Calculated properties

According to r²SCAN+rVV10, SrLa3Sb3 (strontium lanthanum antimonide) [P2_13] has an energy above the ground-state hull of 32 meV atom⁻¹, a cohesive energy Ec of 4.60 eV atom⁻¹, an electronic density of states at the Fermi level N(EF) of 0.65 per eV per atom, an unrenormalised electronic heat capacity coefficient of 10.64 mJ/(mol K²), a ρ_calc of 6.22 g/cm³ and a ΔEf with SOC of -1.317 eV atom⁻¹.
At the DFT-PBEsol level, AlB2N3 [Imm2] shows a lowest zone-center optical phonon frequency (negative if imaginary) of 349.4 1/cm, a direction-averaged CLTE at 300 K of 2.504 ×10⁻⁶ K⁻¹, a Grüneisen constant γ at 300 K of 0.877, a heat capacity at 300 K under constant pressure of 67.74 J/(mol K) and a standard entropy at 298.15 K of 36.420 J/(mol K).
According to DFT (r2SCAN), Mg2Ir2Ga intermetallic [Immm] has an energy above the ground-state hull of 36 meV atom⁻¹, a cohesive energy Ec of 4.59 eV atom⁻¹, an electronic density of states at the Fermi level N(EF) of 0.33 per eV per atom, an unrenormalised electronic heat capacity coefficient of 3.85 mJ/(mol K²), a ρ_calc of 9.90 g/cm³ and a ΔEf with SOC of -0.473 eV atom⁻¹.
At the PBEsol+DMFT level, Mn3P [Cmcm] (-2.4% uniaxial strain along [010], other dimensions held) shows a γ of 43.52 mJ/(mol K²). In the lab, unstrained Mn3P (I-4) shows a Sommerfeld coefficient of 104 mJ/(mol K²).
At the r²SCAN+rVV10 level, SrSe2 (strontium selenide) [I4/mcm] shows a vibrational entropy S_vib at T = 50 K of 17.1 J/(mol K), a vibrational entropy S_vib at T = 100 K of 48.6 J/(mol K), a vibrational entropy S_vib at T = 200 K of 93.0 J/(mol K), a vibrational entropy S_vib at T = 298 K of 121.2 J/(mol K), a vibrational entropy S_vib at T = 600 K of 172.5 J/(mol K) and a vibrational entropy S_vib at T = 1000 K of 210.6 J/(mol K).
At the DFT-PBEsol level, Au3TaSe4 (gold tantalum selenide) [P-43m] shows a lowest zone-center optical phonon frequency (negative if imaginary) of 32.21 1/cm, a heat capacity at 300 K under constant pressure of 192.72 J/(mol K), a standard entropy at 298.15 K of 348.96 J/(mol K) and a double refraction (ne − no) of 0.000.
At the r²SCAN+rVV10 level, Ba2Au2BiSb (barium gold bismuth antimonide) [P-6m2] shows an energy above the ground-state hull of 5 meV atom⁻¹, a cohesive energy Ec of 3.89 eV atom⁻¹, an electronic density of states at the Fermi level N(EF) of 0.04 per eV per atom, an unrenormalised electronic heat capacity coefficient of 0.54 mJ/(mol K²), a ρ_calc of 8.79 g/cm³ and a ΔEf with SOC of -0.974 eV atom⁻¹.
According to a learned potential, harmonic, at constant volume, without any electrons' part, on a structure that the potential relaxed and DFT didn't, MnSi15N32 [R-3] (element: Mn) has a harmonic heat capacity at 298 K by a learned potential of 557 J/(mol K).